SrCaCu2 [R3m] was studied in r²SCAN+rVV10, where its V/N equals 28.3 A^3/atom. Within r2SCAN, Pb3Sn3S4Se2 [P3m1, #156] is found to have a V/N of 26.7 A^3/atom. Within MACE-MPA-0 (machine-learned potential), ordered Mg0.5Zn0.5S [I-42d, #122] (under 3 GPa pressure) is found to have a V/N of 20.7 A^3/atom. Ag2Ni3Cl8 [C2/m, #12] was studied in r²SCAN+U, where its V/N equals 21.4 A^3/atom. NaLiPb2S3 [Cm] was studied in PET-MAD-S 1.6 (machine-learned potential), where its V/N equals 26.3 A^3/atom. Tl3Nd2HoS6 [C2/m] was studied in r²SCAN+rVV10, where its V/N equals 26.9 A^3/atom. In the lab, Mg3Sb2 (P-3m1) shows a volume of 26.18 Å³/atom (diffraction). Within r2SCAN, Mg3Sb2 [P-3m1, #164] is found to have a V/N of 26.2 A^3/atom. Within HSE06, AlSi2C4P [I-42m, #121] is found to have a V/N of 10.3 A^3/atom.